Formula, observed, Method, Calculated E_gap [eV]
wurtzite cadmium telluride, "CdTe (P63mc): band gap 1.47 eV (film, UV-Vis absorption)", HSE06@PBE, 1.49
cubic potassium antimonide, "band gap 1.4 eV (cubic, p-type photocathode)", GW (G0W0 from LDA), 1.25